DFT results

compound, symmetry, method, result, observed
CaEu2MoO6, P21/c, r²SCAN, saturation magnetisation μ_0M_s 1.21 T; spin polarization ratio at the Fermi level 100 %, -
Na₄U₃S₈, R-3m, r2SCAN+rVV10, saturation magnetisation μ_0M_s 0.18 T, -
potassium tetrafluorocuprate(II) (K₂CuF₄), I4/mmm, r²SCAN, saturation magnetisation μ_0M_s 0.11 T; spin polarization ratio at the Fermi level -100 %, -
spinel zinc thiochromite, Fd-3m, r²SCAN, saturation magnetisation μ_0M_s 0.56 T, "saturation moment per atom = 0.8571 μB (single crystal, in a saturating field, 1.5 K, pulsed-field magnetisation)"
PbUNbO₆, P-31c, r2SCAN+U, saturation magnetisation μ_0M_s 0.083 T, -
Sr₃RuO₆, R-3, r²SCAN, saturation magnetisation μ_0M_s 0.15 T; spin polarization ratio at the Fermi level 100 %, -
Y₃Au, Cmcm, r²SCAN, saturation magnetisation μ_0M_s 0.14 T; spin polarization ratio at the Fermi level 12 %, -
Rb3U2NpS6, C2/m, r2SCAN+rVV10, saturation magnetisation μ_0M_s 0.34 T; spin polarization ratio at the Fermi level 100 %, -
K3MoF6, Fm-3m, r2SCAN+U, saturation magnetisation μ_0M_s 0.19 T, -
Cu₂CrTi₃(PO₄)₆, P1, r2SCAN+U, saturation magnetisation μ_0M_s 0.053 T; spin polarization ratio at the Fermi level 100 %, -
PbPaBr6, R-3, r2SCAN+rVV10, saturation magnetisation μ_0M_s 0.042 T, -
CaY₂Ni₉, R3m, r²SCAN, saturation magnetisation μ_0M_s 0.15 T; spin polarization ratio at the Fermi level -30 %, -
Y₄PtSe₃, I4/mmm, r²SCAN, saturation magnetisation μ_0M_s 0.083 T; spin polarization ratio at the Fermi level -15 %, -
TlInPuCl6, Pc, r2SCAN+U, saturation magnetisation μ_0M_s 0.17 T, -
MoCr₃Ga₂C₂, P3m1, r²SCAN, saturation magnetisation μ_0M_s 0.20 T; spin polarization ratio at the Fermi level 42 %, -
KNiGa₂(PO₄)₃·2H₂O, C2/c, r2SCAN+U, saturation magnetisation μ_0M_s 0.082 T, -
HfMnNi6, P63/mmc, r²SCAN, saturation magnetisation μ_0M_s 0.68 T; spin polarization ratio at the Fermi level -28 %, -
Ca₂NpMoO₆, P2₁/c, r2SCAN+U, saturation magnetisation μ_0M_s 0.44 T, -
Pu₂O₅, C2/c, r²SCAN, saturation magnetisation μ_0M_s 0.62 T, -
C₂₂H₄₀N₆NiO₂, P-1, r2SCAN+rVV10, saturation magnetisation μ_0M_s 0.042 T, -
K2PuS3, C2/m, r2SCAN+rVV10, saturation magnetisation μ_0M_s 0.29 T, -
CaCr₄O₈, R-3m, r2SCAN+U, saturation magnetisation μ_0M_s 0.72 T; spin polarization ratio at the Fermi level 100 %, -
Ag₂(BF₄)F₂, Pmc2₁, r²SCAN, saturation magnetisation μ_0M_s 0.088 T; spin polarization ratio at the Fermi level -100 %, -